| crystal | symmetry | system | measured | theory | computed energy band gap [eV] |
|---|---|---|---|---|---|
| hcp Ca | P63/mmc | (0001) surface, 19.2 Å film | bulk Ca (Fm-3m): band gap 0 eV (a metal, no gap) | HSE06 | 0.00 |